DFT results

cristobalite-type boron arsenate, +1.5% (001) biaxial strain, out-of-plane dimension fixed / GW (G₀W₀@PBEsol) / calculated minimum vertical band gap 8.155 eV
zincblende aluminum arsenide (space group F-43m, #216) / GW (G₀W₀@LDA) / calculated minimum vertical band gap 2.552 eV; vs experiment: smallest direct gap = 3.02 eV
cubic STO (space group Pm-3m, #221) / DFT-PBEsol / calculated minimum vertical band gap 2.227 eV; vs experiment: smallest direct gap = 3.77 eV (cubic perovskite, single crystal, 300 K, spectroscopic ellipsometry)
In2AlP2As (space group P3m1, #156) / GW (G₀W₀@PBE) / calculated minimum vertical band gap 1.685 eV
Li2TaSbN4 (space group C2/m, #12) / hybrid DFT (HSE06) / calculated minimum vertical band gap 2.050 eV
B3As2Sb (space group P3m1, #156) / GW (G₀W₀@PBE) / calculated minimum vertical band gap 2.292 eV
HfSSe (space group P3m1, #156), under uniaxial strain of +4.5% in the [0001] direction, other dimensions fixed / PBE0@PBE / calculated minimum vertical band gap 3.203 eV
ordered Mg0.5Zn0.5Se (space group R-3m, #166), [0001] axis strained uniaxially by -1% / WC / calculated minimum vertical band gap 0.547 eV
wurtzite zinc sulphide (space group P63mc, #186), biaxially strained by +1.5% in the (0001) plane / GW (G₀W₀@PBEsol) / calculated minimum vertical band gap 3.354 eV; vs experiment: unstrained ZnS (2H, P63mc): band gap = 3.91 eV (2 K, gap at Gamma)
SiGe (space group P-6m2), +1.2% biaxial strain in the (0001) plane / PBE0 / calculated minimum vertical band gap 1.630 eV
B1 magnesium sulfide, [110] axis strained uniaxially by -1.5% / DFT (r2SCAN) / calculated minimum vertical band gap 4.658 eV
zincblende zinc selenide, biaxially strained by +2.25% in the (001) plane / DFT-PBE / calculated minimum vertical band gap 1.187 eV; vs experiment: unstrained ZnSe (F-43m): band gap = 2.7 eV (bulk)